Simulation summary

Calculations on a (110)-oriented film of intermetallic Pt8Pd (around 12 Å thick, {100} surface in the parent cubic setting, substitutional Ni on the outermost Pt sites) with r2SCAN yield a density of states within about 0.2 eV of the Fermi energy of 0.952 states/eV per atom, a near-EF spin polarization of -44.15 % and a maximum local spin moment of 1.140 Bohr magnetons.
With PBEsol, we obtain for intermetallic V6TaMn (space group Cmmm, #65) a density of states within about 0.2 eV of the Fermi energy of 1.321 states/eV per atom.
Calculations on Ga2NAs (space group P3m1, #156) (+1% biaxial (0001) strain at constant perpendicular cell length) with HSE06 yield a density of states within about 0.2 eV of the Fermi energy of 0.093 states/eV per atom, an energy difference ΔE with respect to the unstrained lattice of 2.378 meV/atom and a mean in-plane normal stress in the tension-positive convention of 2.244 GPa.
Calculations on intermetallic Ag3Pd (space group I4/mmm, #139) (in the Ag3Cu lattice) with r2SCAN yield a density of states within about 0.2 eV of the Fermi energy of 0.266 states/eV per atom and an average band velocity magnitude at EF of 11.21 10⁵ m/s.
With MVS, we obtain for intermetallic Ta3Sn (space group Pm-3n, #223) a density of states within about 0.2 eV of the Fermi energy of 0.899 states/eV per atom.
With optB88-vdW, we obtain for intermetallic TiGa7 (space group Fm-3m, #225) a density of states within about 0.2 eV of the Fermi energy of 0.583 states/eV per atom.
With PBEsol, we obtain for MoSi2-type AlAu2 (100) (slab thickness = 8.3 Å) a density of states within about 0.2 eV of the Fermi energy of 0.309 states/eV per atom.
With LDA, we obtain for cadmium telluride (space group P63/mmc, #194) a density of states within about 0.2 eV of the Fermi energy of 0.255 states/eV per atom and an average band velocity magnitude at EF of 5.017 10⁵ m/s.
With PBEsol, we obtain for intermetallic Sc2Ga (space group I4/mmm, #139) a density of states within about 0.2 eV of the Fermi energy of 0.994 states/eV per atom, an average band velocity magnitude at EF of 2.414 10⁵ m/s, a polycrystalline shear modulus in the Voigt-Reuss-Hill approximation of 46.40 GPa, a Hill-averaged Young's modulus of 115.0 GPa, an elastic modulus C11 of 124.5 GPa and an elastic modulus C12 of 29.70 GPa.
Calculations on MoGeSi (space group I4mm) with HSE06 yield a density of states within about 0.2 eV of the Fermi energy of 0.054 states/eV per atom, a polycrystalline shear modulus in the Voigt-Reuss-Hill approximation of 181.1 GPa, a Hill-averaged Young's modulus of 420.6 GPa, a Poisson's ratio (Voigt–Reuss–Hill average) of 0.161, a vL (polycrystal) of 7.601 km/s and a transverse sound velocity vt of the polycrystalline aggregate of 4.831 km/s.
With TM, we obtain for intermetallic RhSn (space group Pnma, #62) ((100)-plane biaxial strain: +2.4%) a density of states within about 0.2 eV of the Fermi energy of 0.416 states/eV per atom.
Calculations on intermetallic Co4PdNi3 (010) (space group C2/m, #12) (slab thickness = 6.3 Å) with r2SCAN yield a density of states within about 0.2 eV of the Fermi energy of 0.886 states/eV per atom, a near-EF spin polarization of -65.13 % and a maximum local spin moment of 2.148 Bohr magnetons.
With rMS-RPBEl, we obtain for Ir6Ge2Si (space group P-62m, #189) a density of states within about 0.2 eV of the Fermi energy of 0.620 states/eV per atom.
Calculations on Y2RuZnC (space group P4/mmm) (+2% biaxial strain in the (100) plane) with r2SCAN yield a density of states within about 0.2 eV of the Fermi energy of 0.276 states/eV per atom, an energy difference ΔE with respect to the unstrained lattice of 15.48 meV/atom and a mean in-plane normal stress in the tension-positive convention of 6.217 GPa.
Calculations on a (110)-oriented film of intermetallic NiAu2Zn (roughly 8 angstroms thick) with HSE06 yield a density of states within about 0.2 eV of the Fermi energy of 0.315 states/eV per atom.
With TPSS, we obtain for Hf2La4Ca2ON (space group I4/mmm, #139) a density of states within about 0.2 eV of the Fermi energy of 1.238 states/eV per atom.
Calculations on La2Ni3MnSi4 (lanthanum nickel manganese silicide) (space group P-4m2, #115) with HSE06 yield a density of states within about 0.2 eV of the Fermi energy of 0.388 states/eV per atom, a near-EF spin polarization of 1.09 % and a maximum local spin moment of 4.078 Bohr magnetons.
With MS2, we obtain for intermetallic ZnPt2Ga (space group I4/mmm, #139) a density of states within about 0.2 eV of the Fermi energy of 0.218 states/eV per atom and an average band velocity magnitude at EF of 10.90 10⁵ m/s.
With r2SCAN+D4, we obtain for intermetallic Au2Zn3 (100) (space group Fdd2, #43) (slab thickness = 6.9 Å) a density of states within about 0.2 eV of the Fermi energy of 0.225 states/eV per atom.
Calculations on Ti2NSb (space group R3m, #160) with r2SCAN+SOC yield a density of states within about 0.2 eV of the Fermi energy of 0.486 states/eV per atom and an average band velocity magnitude at EF of 4.561 10⁵ m/s.
Calculations on GaIn3N3Sb (space group P3m1, #156) (in the In3AlN3Sb lattice) with r2SCAN+rVV10 yield a density of states within about 0.2 eV of the Fermi energy of 0.187 states/eV per atom.
With rev-vdW-DF2, we obtain for tin monoselenide (space group Fmm2, #42) (at a pressure of 2 GPa) a density of states within about 0.2 eV of the Fermi energy of 0.167 states/eV per atom and an average band velocity magnitude at EF of 5.000 10⁵ m/s.
Calculations on a (010) slab of Ag5SnSe6 (silver tin selenide) (space group C2/m, #12) (slab thickness = 17.3 Å) with r2SCAN yield a density of states within about 0.2 eV of the Fermi energy of 0.497 states/eV per atom.
In experiments on Mn3Sn (P63/mmc), the ordered moment is 3 μB (for Mn, by neutron diffraction). With rVV10, we obtain for intermetallic Mn3Sn (space group P63/mmc, #194) a density of states within about 0.2 eV of the Fermi energy of 0.881 states/eV per atom, a near-EF spin polarization of 5.37 %, a maximum local spin moment of 1.699 Bohr magnetons, a magneto-crystalline anisotropy energy per atom (positive values indicate an easy axis) of -0.052 meV/atom, a magnetocrystalline anisotropy constant K (K > 0 for an easy axis) of -0.594 MJ/m³ and an orbital contribution to the magnetic moment of the most magnetic element of 0.023 Bohr magnetons.